First-principles data

Compound  Space group  Case  Theory  Remark  Result  experiment
FrMg4Sb3  P4/mmm  Sb-121 Mossbauer data  r2SCAN+rVV10  -  average isomer shift relative to InSb 0.97 mm/s  -
ordered Bi2Se1.5S1.5  Pmc2_1  -  r2SCAN+D4  -  V/N 27 Å³ per atom  -
GST124 (0001) [R-3m]/magnesium oxide (100) [Fm-3m] interface  -  -  r2SCAN+rVV10  -  interface separation energy 0.32 J/m2; minimum atom–atom distance between film and substrate 3.41 Å; interface dipole Δ 0.13 eV  -
Br6Fr2InK  Fm-3m  -  HSE06  -  theoretical E_gap 3.7 eV  -
MgHfPt4Si2  Amm2  -  r2SCAN  -  magnesium electric field gradient (Vzz) 0.76 ×10²¹ V/m²; Mg quadrupolar asymmetry parameter ηQ 0.25; Mg quadrupolar coupling constant CQ (absolute value) 3.67 MHz; highest Mg NQR frequency 1.09 MHz  -
CdInSrZn2  Imm2  -  OFR2  -  density of states N(E) averaged over approximately EF ± 0.2 eV 0.464 states/eV per atom  -
Co2InNb  P4/mmm  -  r2SCAN  -  ε1 at 633 nm 14; imaginary permittivity ε″ at 633 nm 25  -
CaCsP  P4/nmm  (001) in-plane biaxial strain of -0.5%  SCAN0  -  theoretical minimum direct band gap 3.461 eV  -
Sc2AlP  Cmcm  -  PBEsol  -  theoretical E_gap 0.0 eV  -
Hg5Se4S  R3m  electrons  r2SCAN+SOC  The undoped crystal's own electrons and holes change the coefficient by 10 μV/K or more up to 10¹⁸ per cm³ at 300 K, up to 10¹⁹ at 600 K and up to 10¹⁹ at 900 K, and the second set's often at heavier doping and lower temperature too. Those values hang on the overlap, and on giving electrons and holes the same relaxation time. r2SCAN can close a real gap  maximum power factor divided by relaxation time at room temperature 1.3 ×10¹⁰ W/(m K² s); maximum power factor divided by relaxation time at 600 K 3.2 ×10¹⁰ W/(m K² s); maximum power factor divided by relaxation time at 900 K 5.2 ×10¹⁰ W/(m K² s)  -
In2SbSe  P4/mmm  Pb_In (next to 2 Sb and 4 Se), substitution level 1/16  r2SCAN  -  cell length a 4.240 Å; c lattice constant 5.955 Å; average bond length at the dopant site (6 nearest neighbors) 3.064 Å; ΔV/V (per-atom volumes) 0.917 %  -
Nb6Ta  I4/mmm  -  r2SCAN  -  theoretical E_gap 0.0 eV  -
Cs2HfLa2Se6  C2/m  -  r2SCAN+rVV10  -  Bader volume averaged over Cs sites 39.1 Å^3; Bader volume averaged over La sites 22.2 Å^3; Bader volume averaged over Hf sites 13.6 Å^3; Bader volume averaged over Se sites 39.0 Å^3  -
monoclinic HfO2  P21/c  C on O's site next to Si on Hf's site  r2SCAN  C_O–Si_Hf(+6) has rearranged away from the named sites; C_O–Si_Hf(+6) may not be converged  (+6/+4) defect level above the top of the valence band 1.08 eV  -
Ge3Li2Pr2  Cmcm  -  r2SCAN  -  V/N 21 Å³ per atom  volume 20.53 Å³/atom (200 K, diffraction)
B2C2Sm  P4/mbm  -  r2SCAN  -  maximum ρλ over the transport axes 15.3 ×10⁻¹⁶ Ω m²  -